For tantalum, the electron affinity is 32 kJ/mol.

For tungsten, the electron affinity is 79 kJ/mol.

What is the electron affinity of rhenium? It is 5.8 kJ/mol.

Osmium's electron affinity is 104 kJ/mol.

In the gas phase, iridium has an electron affinity of 151 kJ/mol as a free atom.

The electron affinity of platinum is 205 kJ/mol.